Computed values

monoclinic hafnium(IV) oxide [P2_1/c, no. 14]
functional: DFT (PBEsol)
V/N: 11.3 A^3/atom
experiment: volume = 11.53 Å³/atom (diffraction)

ZrGe2O6 [C2]
functional: DFT (r2SCAN)
total (electronic + ionic) dielectric constant: 6.0

epsilon-tantalum(III) nitride [P-62m, no. 189], shear strain of +3% between the [11-20] and [1-100] directions
functional: PW91
D(E) averaged from about 0.2 eV below to about 0.2 eV above E_F: 0.097 states/eV per atom

BaScGeH [P-6m2, no. 187]
functional: MS2
calculated energy gap: 0.00 eV